DFT results

| formula | symmetry | case | method | remark | result | expt. |
|---|---|---|---|---|---|---|
| manganese bismuth telluride | R$\bar{3}$m | - | RPBE | it relaxed far from the starting structure | calculated minimum vertical gap between the valence and conduction bands 0.96 eV | band gap 0.17 eV (single crystal, 30 K, infrared interband onset) |
| Cu2MnGaTe4 | I-42m, #121 | - | r2SCAN+rVV10 | - | log-log slope of magnetic moment versus volume 0.49; B 54.5 GPa | - |
| ordered ScTe$_{0.75}$Se$_{0.25}$ | Pm$\bar{3}$m | Imma site ordering, fraction of unlike pairs = 50% | DFT-r2SCAN | - | crystal density 5.455 g/cc; mean NN distance 2.901 Å; a-axis lattice constant 5.802 Å | - |
| C16H13N3O5S | P-1 | - | r2SCAN+rVV10 | - | average Bader volume per C atom 10.1 Å^3; average Bader volume per H atom 5.6 Å^3; average Bader volume per O atom 17.2 Å^3; average Bader volume per N atom 12.1 Å^3; average Bader volume per S atom 4.9 Å^3 | - |
| Na$_{2}$Ca$_{2}$NpO$_{6}$ | C2/m | - | r2SCAN+U | - | enthalpy of formation -2.8 eV atom⁻¹ | - |
| BiIn$_{2}$Te$_{4}$ | P4/nnc | p-type transport | r2SCAN + SOC | The undoped crystal's own electrons and holes change the coefficient by 10 μV/K or more up to 10¹⁸ per cm³ at 900 K, and the second set's often at heavier doping and lower temperature too. Those values hang on the gap, and on giving electrons and holes the same relaxation time. r2SCAN usually makes a gap too narrow. HSE06 gives these bands a gap of 1.17 eV | S (300 K, doping 1e+18 cm⁻³) 509 uV/K; S (300 K, doping 1e+19 cm⁻³) 313 uV/K; S (300 K, doping 1e+20 cm⁻³) 132 uV/K; S (300 K, doping 1e+21 cm⁻³) 25 uV/K | - |
| Mg$_{3}$Cd$_{2}$ZnSe$_{6}$ | P3m1 | - | DFT-PBEsol | - | enthalpy of formation -0.9 eV atom⁻¹ | - |
| MgMn$_{4}$Ta$_{4}$Nb$_{4}$O$_{24}$ | P1 | - | r2SCAN+U | - | CBM effective mass 4.50 mₑ | - |
| AgPSe$_{3}$F$_{6}$ | C2/m | - | r2SCAN+rVV10 | - | electric field gradient (EFG) V$_{zz}$ at phosphorus nuclei -0.29 ×10²¹ V/m²; phosphorus electric field gradient (EFG) asymmetry parameter 0.05 | - |
| Y$_{2}$RuCu$_{3}$Ga$_{4}$ | P$\bar{4}$m2 | - | DFT-r2SCAN | - | cell volume per atom 17 Å³/atom | - |
| Ca$_{2}$CdZnSe$_{4}$ | Amm2 | - | DFT-PBEsol | - | transverse sound velocity v$_{t}$ of the polycrystalline aggregate 1.077 km s⁻¹; Debye temperature (elastic) 118.3 K | - |
| clinopyroxene manganese metagermanate | - | - | Boltzmann equation in r2SCAN+U | - | wave-like tunneling fraction of the lattice thermal conductivity at 300 K from the Boltzmann transport equation with r2SCAN+U 8.54 %; mean phonon Γ/ω at 300 K (r2SCAN+U BTE) 2.03 % | - |
| BaCa3Pd8 | P3m1 | - | DFT-r2SCAN | - | real relative permittivity (n² − k²) at 633 nm 2.2; imaginary relative permittivity (2nk) at 633 nm 19 | - |
| TaO$_{2}$H | R3m | - | LDA (VWN) | - | calculated E$_{gap}$ 3.1 eV | - |
| Ti$_{2}$CoNi | Amm2 | - | optB88-vdW | doubtful: it includes the strain energy of another functional's geometry | mixing energy relative to TiCo and TiNi in the Cmcm structure 12.18 meV per atom | - |
| aluminum niobate | C2/m | - | DFT-r2SCAN | - | stiffness coefficient c$_{11}$ 304 GPa; stiffness coefficient c$_{12}$ 136 GPa; stiffness coefficient c$_{13}$ 133 GPa; stiffness coefficient c$_{22}$ 327 GPa; stiffness coefficient c$_{23}$ 120 GPa; stiffness coefficient c$_{33}$ 327 GPa | - |